First-principles data

HSE06+SOC run on Ga0.4375Al0.5625As/Ga0.3125In0.6875P heterojunction, coherently strained to (001)-oriented GaAs finished: conduction band offset ΔE_c (positive if lower in the first layer) = -0.381 eV, valence band offset ΔE_v (positive if lower in the second layer) = 0.095 eV, computed bandgap of the first layer = 1.956 eV, computed bandgap of the second layer = 1.670 eV
HSE06 run on monoclinic C2NaO2 in P21/c finished: computed band gap = 4.06 eV
r2SCAN run on orthorhombic B4Gd2Ir3Ru2 in Fmmm finished: density of states at the Fermi level with spin-orbit coupling = 0.49 per eV per atom
r²SCAN+rVV10 run on monoclinic Al2As4Sr3 in C2/c, small hole polaron (remark: no self-trapped carrier was found) finished: E_ST = 0.00 eV
r2SCAN run on L10 NiPt in P4/mmm finished: maximum local moment m_max = 0.97 Bohr magnetons, magnetisation μ_0M = 0.57 T, abs((N_↑ − N_↓)/(N_↑ + N_↓)) at E_F = 61 %, E(lowest non-FM order) − E(FM) = 37 meV per magnetic atom; vs measured: Ni0.5Pt0.5 (alloy, Fm-3m): ordered moment 0.28 μB (for Ni, magnetic diffuse neutron scattering), saturation moment per atom 0.22 μB (average moment per atom)
r²SCAN+U run on LiMg4AlV4O10 in P-1 finished: density = 4.36 g/cm3, energy relative to the most stable decomposition products = 30 meV atom⁻¹
r2SCAN run on WAlO4 in Cmmm, +1.5% biaxial strain in the (001) plane finished: unit cell dimension a = 6.428 Å, b-axis length = 6.735 Å, unit-cell edge length c = 2.802 Å, density = 7.525 g/cm3, avg. NN distance r_NN = 1.915 Å, shortest W nearest-neighbour distance = 1.926 Å; vs measured: unstrained WAlO4 (C2/m): density 7.69 g/cm³ (single crystal)
r2SCAN run on tetragonal Mg2MnPd9 in P4/mmm finished: ρλ along the worst axis = 12.3 ×10⁻¹⁶ Ω m²
r²SCAN+rVV10 run on cubic Au3Bi4Sm3 in I-43d finished: root-mean-square displacement of Sm along one axis at 298 K = 0.094 Å, root-mean-square displacement of Au along one axis at 298 K = 0.100 Å, root-mean-square displacement of Bi along one axis at 298 K = 0.087 Å
r2SCAN run on Sr3Zn9Ga2 in Immm finished: density of states at the Fermi level = 0.40 per eV per atom
r2SCAN run on HgCd2S3 in I-4m2 finished: Voigt–Reuss–Hill shear modulus = 16.19 GPa, Young's modulus E in the Hill approximation = 44.57 GPa, single-crystal elastic constant C11 = 88.16 GPa, single-crystal elastic constant C12 = 38.43 GPa, single-crystal elastic constant C13 = 54.23 GPa
rev-vdW-DF2 run on monoclinic CaSSe2Sr2 in C2/c finished: hole effective mass (harmonic mean over directions) = 0.483 m0